First-principles data

r2SCAN+rVV10 predicts that KGd2CuSe4 (Cmcm) (at 300 K) has a frequency at 50% cumulative lattice thermal conductivity for 100 nm grains of 46 1/cm and a frequency at 90% cumulative lattice thermal conductivity for 100 nm grains of 108 1/cm.
DFT-r2SCAN predicts that PdSr$_{2}$O$_{4}$ (Pbam) has a static dielectric constant κ of 13.1.
r2SCAN+SOC predicts that CdYb$_{2}$Sb$_{2}$ (Cmc2$_{1}$) (remark: The undoped crystal's own electrons and holes change the coefficient by 10 μV/K or more up to 10²¹ per cm³ at 300 K, up to 10²¹ at 600 K and up to 10²¹ at 900 K, and the second set's often at heavier doping and lower temperature too. Those values, of which some even have their sign reversed, hang on the overlap, and on giving electrons and holes the same relaxation time. r2SCAN can close a real gap. HSE06 gives these bands no gap; The holes are so heavy that they may hop rather than move in bands, which the calculation assumes) has a c-axis electrical conductivity per relaxation time σ/τ of the undoped material at 300 K of 9.4 ×10¹⁸ per Ω m s, a c-axis electrical conductivity per relaxation time σ/τ of the undoped material at 600 K of 21 ×10¹⁸ per Ω m s and a c-axis electrical conductivity per relaxation time σ/τ of the undoped material at 900 K of 37 ×10¹⁸ per Ω m s.
DFT-PBEsol predicts that Cd2PtO4 (Pbam) (remark: without LO-TO splitting) has a highest-frequency Γ mode without LO–TO splitting of 590 1/cm.
DFT-r2SCAN predicts that TiMo2NiP4 (P-3m1) has a N_3d(E$_{F}$) of Ti in states/(eV·Ti atom) of 1.30, a N_4d(E$_{F}$) of Mo in states/(eV·Mo atom) of 0.50, a N_3d(E$_{F}$) of Ni in states/(eV·Ni atom) of 0.27 and a N_3p(E$_{F}$) of P in states/(eV·P atom) of 0.11.
DFT-r2SCAN predicts that calcite-type AlBO3 (R-3c) has an elastic tensor component C$_{11}$ of 534 GPa, an elastic tensor component C$_{12}$ of 150 GPa, an elastic tensor component C$_{13}$ of 93.5 GPa, an elastic tensor component C$_{33}$ of 354 GPa, an elastic tensor component C$_{44}$ of 120 GPa and an elastic tensor component C$_{14}$ of 24.1 GPa.
DFT-r2SCAN predicts that MnPb4 (Im-3m) has an elastic tensor component C$_{44}$ of 12.94 GPa, a maximum spin magnetic moment on a single atom of 4.106 μ_B, a Hill-averaged Poisson ratio of 0.325, a polycrystalline longitudinal sound velocity of 2.586 km/s, a transverse sound velocity v$_{t}$ of the polycrystalline aggregate of 1.318 km/s and a Debye temperature (elastic) of 141.6 K.
DFT-r2SCAN predicts that Cu$_{2}$Ba$_{3}$ (P$\bar{3}$m1) has a minimum barium–copper bond distance d$_{min}$ of 3.37 Å.
DFT-r2SCAN gives FeBa$_{2}$O$_{2}$F$_{2}$ (I4/mmm) (using the Sr$_{2}$FeO$_{2}$F$_{2}$ cell parameters) a softest optical mode frequency at q = 0 (negative if unstable) of 104.0 1/cm.
PBEsol+DMFT predicts that Co$_{7}$Ti (P$\bar{6}$m2) has a largest lasting magnetic moment of any d shell in the paramagnetic regime of 0.572 μ_B, a largest instantaneous d-shell moment m$_{inst}$ of 1.617 μ_B and a mass enhancement m*/m of 1.808.
r2SCAN+rVV10 and r2SCAN gives Sr2YAlTe5 (Cmc21) an electron Fröhlich coupling constant of 1.47, a stabilisation energy of the electron polaron of 26 meV, a polaron effective mass m*$_{p}$ (electron) of 0.57 m0, a valence-band Fröhlich constant of 1.75, a hole polaron binding energy of 32 meV and a polaron-renormalised hole mass of 0.93 m0.
DFT-PBEsol predicts that CsBrF6 (R-3m) has an average volume per atom of 19.3 Å³ per atom. In experiments on CsBrF6 (R-3), the volume is 17.48 Å³/atom (diffraction).